DFT results

| Compound | Space group | observed | Theory | Remark | Result |
|---|---|---|---|---|---|
| B2 CoGa | Pm-3m | - | DFT (PBE) | - | isotropically averaged linear thermal expansion coefficient (TEC) at 300 K 13.37 ×10⁻⁶ K⁻¹; Grüneisen constant γ at 300 K 2.161; molar heat capacity at constant pressure and 300 K 48.72 J/(mol K); standard entropy at 298.15 K 61.18 J/(mol K) |
| cubic Li | No. 225 | Li (Im-3m): linear thermal expansion coefficient 46 10⁻⁶/K (293 K, recommended value), Grüneisen parameter 0.9 (298 K), heat capacity 24.7 J/(mol K), standard entropy 28 J/(mol K) (298.2 K, heat capacity integration) | DFT (PBEsol) | - | isotropically averaged linear thermal expansion coefficient (TEC) at 300 K 38.24 ×10⁻⁶ K⁻¹; Grüneisen constant γ at 300 K 0.833; molar heat capacity at constant pressure and 300 K 23.57 J/(mol K); standard entropy at 298.15 K 26.68 J/(mol K) |
| cubic diamond (C) | - | linear thermal expansion coefficient 1 10⁻⁶/K (diamond, below 500 C), Grüneisen parameter 1.1 (diamond, 298 K, from expansion), heat capacity 6.03 J/(mol K) (diamond, 293 K, CVD diamond), standard entropy 0.58 cal/(mol K) (diamond, 298 K, third-law, heat capacities fitted to a universal curve, heat capacity integration) | DFT (PBE) | - | isotropically averaged linear thermal expansion coefficient (TEC) at 300 K 1.100 ×10⁻⁶ K⁻¹; Grüneisen constant γ at 300 K 0.770; molar heat capacity at constant pressure and 300 K 6.411 J/(mol K); standard entropy at 298.15 K 2.437 J/(mol K) |
| cubic In4P3N | No. 215 | - | DFT (PBEsol) | - | isotropically averaged linear thermal expansion coefficient (TEC) at 300 K 4.297 ×10⁻⁶ K⁻¹; Grüneisen constant γ at 300 K 0.613; molar heat capacity at constant pressure and 300 K 177.76 J/(mol K); standard entropy at 298.15 K 246.72 J/(mol K) |
| cubic CdBe3Te4 | No. 215 | - | DFT (PBEsol) | - | isotropically averaged linear thermal expansion coefficient (TEC) at 300 K 7.665 ×10⁻⁶ K⁻¹; Grüneisen constant γ at 300 K 0.862; molar heat capacity at constant pressure and 300 K 176.56 J/(mol K); standard entropy at 298.15 K 255.04 J/(mol K) |
| cubic InNb3 | No. 225 | - | DFT (PBEsol) | doubtful: differences from other cells or methods may come from unequal k-meshes, smearings or other settings | isotropically averaged linear thermal expansion coefficient (TEC) at 300 K 8.491 ×10⁻⁶ K⁻¹; Grüneisen constant γ at 300 K 1.980; molar heat capacity at constant pressure and 300 K 96.36 J/(mol K); standard entropy at 298.15 K 144.64 J/(mol K) |
| zinc-blende InP | No. 216 | linear thermal expansion coefficient 4.6 10⁻⁶/K (300 K), Grüneisen parameter 0.6 (high-temperature value, thermal expansion), heat capacity 45.2 J/(mol K) (zincblende, 300 K, labelled c_v), standard entropy 59.8 J/(mol K) (298.15 K, evaluated compilation) | DFT (PBEsol) | - | isotropically averaged linear thermal expansion coefficient (TEC) at 300 K 4.411 ×10⁻⁶ K⁻¹; Grüneisen constant γ at 300 K 0.597; molar heat capacity at constant pressure and 300 K 45.32 J/(mol K); standard entropy at 298.15 K 64.68 J/(mol K) |
| zircon-type LuPO4 | - | linear thermal expansion coefficient 6.44 10⁻⁶/K (zircon, 298 to 1273 K, average over axes, high-temperature XRD), linear thermal expansion coefficient 6 10⁻⁶/K (in the basal plane, 298 to 1273 K, high-temperature powder XRD), linear thermal expansion coefficient 7.2 10⁻⁶/K (along c, 298 to 1273 K, high-temperature powder XRD), heat capacity 99.72 J/(mol K) (298.15 K, fit to adiabatic and drop calorimetry), standard entropy 99.72 J/(mol K) (298.15 K, adiabatic calorimetry) | PET-OMAD-S (machine-learned potential) | - | isotropically averaged linear thermal expansion coefficient (TEC) at 300 K -1.224 ×10⁻⁶ K⁻¹; α⊥c(300 K) -0.439 ×10⁻⁶ K⁻¹; linear expansion coefficient α∥c at 300 K -2.793 ×10⁻⁶ K⁻¹; Grüneisen constant γ at 300 K -0.162; molar heat capacity at constant pressure and 300 K 103.98 J/(mol K); standard entropy at 298.15 K 110.94 J/(mol K) |